First-principles data

Formula & Symmetry & Case & experimental value & Theory & Remark & Result \\
\hline
Ge$_{2}$MgO$_{6}$Sr & No. 15 & at 600 K & - & r2SCAN & - & phonon frequency below which 50% of the heat is carried 61 cm^-1; phonon frequency below which 90% of the heat is carried 251 cm^-1 \\
MnRb$_{6}$S$_{4}$ & No. 186 & - & - & r2SCAN+rVV10 & - & nearest-neighbour Mn–S distance 2.46 Å; nearest-neighbour Rb–S distance 3.25 Å \\
Bi2O2Se & I4/mmm & - & volume = 18.49 Å³/atom (diffraction) & PBEsol & - & atomic volume 18.2 Å^3/atom \\
2H-molybdenum disulfide & No. 194 & zinc at an interstitial site, in the growth that favours it most & - & r2SCAN+rVV10 with HSE06 band edges & further charges may be stable & midgap formation energy 1.89 eV \\
Br$_{6}$MgMn & No. 162 & - & - & r2SCAN+U+rVV10 & - & energy above the convex hull 131 meV atom⁻¹; theoretical density 4.04 g cm⁻³ \\
Ni$_{6}$O$_{9}$V$_{2}$ & No. 2 & - & - & HSE06 (on a learned potential's structures, which DFT didn't relax again where its forces were small, with any size correction from that potential's own relaxations, and in HSE06's lattice) & - & copper interstitial migration energy along the most favorable pathway (HSE06) 4.51 eV \\
Co5Al6 & Immm & - & - & r2SCAN & - & shear modulus μ 112 GPa; elastic modulus (E) 268.8 GPa \\
AgAlMg$_{2}$Te$_{4}$ & No. 121 & - & - & perturbation theory (r2SCAN) & - & ε$_{∞}$ (AMSET input) 6.1 \\
dimolybdenum nitride (Mo$_{2}$N) & No. 141 & - & - & r2SCAN & - & elastic constant C$_{11}$ 562 GPa; elastic constant C$_{12}$ 160 GPa; elastic constant C$_{13}$ 255 GPa; elastic constant C$_{33}$ 422 GPa; elastic constant C$_{44}$ 45.5 GPa; elastic constant C$_{66}$ 162 GPa \\
K2CmF6 & Immm & - & - & r2SCAN & - & heat of formation -3.38 eV atom⁻¹ \\
Bi12GeO20 & I23 & N on O's site, site 8c at 0.3 0.3 0.3 & - & r2SCAN with HSE06 band edges & further charges may be stable & ZPL position for electron capture by a center of charge 0 2.57 eV; Franck-Condon shift d$_{FC}$ for capture of an electron by a center of charge 0 1.02 eV; avg. phonon energy (e⁻ capture at q = 0) 33 meV; lower bound on the Huang–Rhys factor S for electron capture in charge state 0 31.2; classical barrier for nonradiative electron capture in the 0 charge state 0.58 eV; luminescence peak if a centre of charge 0 captures an electron radiatively 1.54 eV \\
CeCs$_{3}$Pu$_{2}$Se$_{6}$ & No. 12 & - & - & HSE06 & - & computed min. direct gap 2.32 eV \\
orthorhombic GdAlO$_{3}$(001) on a bixbyite Gd$_{2}$O$_{3}$(110) substrate & - & - & - & r2SCAN+rVV10 & - & W$_{sep}$ 2.09 J m⁻²; shortest distance across the interface 2.18 Å; interfacial dipole 2.22 eV \\
V2RuGa & F-43m & - & - & r2SCAN & - & unscreened intraband plasma energy 2.65 eV; energy of the lowest-lying plasmon 15.96 eV; solar absorptivity of the opaque material 43 %; daylight transmission at 10 nm thickness 10 %; mean imaginary part of the interband dielectric function from 800 to 2500 nm 14 \\
AlPd$_{4}$SnY$_{2}$ & No. 164 & - & - & r2SCAN & - & average Y Bader charge 1.78 e; average Pd Bader charge -1.26 e; average Al Bader charge 1.28 e; average Sn Bader charge 0.18 e \\
β-lithium orthovanadate & - & - & - & r2SCAN & - & ion-clamped dielectric constant (r²SCAN) 3.06 \\